Calculated properties

1. PdTa6Po (Cmcm): r2SCAN modulus of rigidity 40 GPa, Young's modulus E 109 GPa
2. Hg4MgS5 (I-4m2): r²SCAN+rVV10 and r²SCAN (remark: signs depend on the cell's orientation) d15 -30.9 pC/N, d31 -13.0 pC/N
3. Ag2ZnSiS2Te2 (Fmm2): HSE06 cell length a 7.874 Å, cell length b 8.359 Å, length of lattice vector c 12.36 Å, mass per unit volume 5.132 g/cc, average nearest-neighbor distance 2.386 Å
4. Sr2Ag3Zn4Sn (P-4m2): r2SCAN D(EF) 0.51 per eV per atom
5. LiCoNiGe (F-43m): r2SCAN mass per unit volume 7.572 g/cc, average nearest-neighbor distance 2.413 Å, average nearest-neighbor distance around Co (CN = 8) 2.413 Å, average nearest-neighbor distance around Ni (CN = 8) 2.413 Å
6. Al2Co3Zr (P4/mmm): PBEsol+DMFT largest paramagnetic-state d-shell local moment at long times 0.169 Bohr magnetons, max. d-shell μ_inst 1.402 Bohr magnetons, ratio of the quasiparticle effective mass to the band mass 1.356
7. pyrite-type MnSe2: r2SCAN elastic stiffness constant C11 100 GPa, elastic stiffness constant C12 34.4 GPa, elastic stiffness constant C44 32.1 GPa
8. IrOsSrSe6 (P312): PBEsol (remark: without LO-TO splitting) highest-frequency Γ mode without LO–TO splitting 225 cm^-1
9. SmNiRuGe2 (I-4m2): PBEsol+U+SOC calculated band-gap energy 0.00 eV
10. AlInN2 (Pna2_1): HSE06 calculated band-gap energy 2.81 eV; vs experiment: Al0.5In0.5N (alloy, wurtzite, P63mc): optical gap 2.56 eV (film, sputtered on sapphire, degenerate n-type 10^20-10^21 cm-3, Burstein-Moss shifted)
11. Al3Cr2Ta4C3 (C2/c): r2SCAN occupation n_5d per Ta atom 3.9, centre of gravity of the occupied Ta 5d states with respect to the Fermi energy -3.53 eV, occupation n_3d per Cr atom 5.0, centre of gravity of the occupied Cr 3d states with respect to the Fermi energy -2.39 eV, occupation n_3p per Al atom 2.2, centre of gravity of the occupied Al 3p states with respect to the Fermi energy -3.49 eV
12. K3Sr2PtO6 (C2/m): r²SCAN shifted to the HSE06 gap refractive index at 589 nm for light polarized at 48° to a 1.22, refractive index along the b axis at 589 nm 1.73, RI at 589 nm (29° from the c axis) 1.89
13. Zr4CuSb7 (P4bm): r2SCAN occupation n_5p per Sb atom 3.5, centre of gravity of the occupied Sb 5p states with respect to the Fermi energy -3.03 eV
14. In2La2Ca (P4/mbm): r2SCAN d(log moment)/d(log volume) -0.66, modulus of hydrostatic compression 43.4 GPa
15. PdLa (Pnma): r2SCAN elastic stiffness constant C44 26.4 GPa, elastic stiffness constant C55 16.8 GPa, elastic stiffness constant C66 18.3 GPa
16. columbite-type SnO2, ε_[001] = -2.4%, uniaxial: SevenNet-l3i5 (machine-learned potential) volume per atom 12.3 Å^3/atom; vs experiment: unstrained SnO2 (P42/mnm): volume 11.91 Å³/atom (diffraction)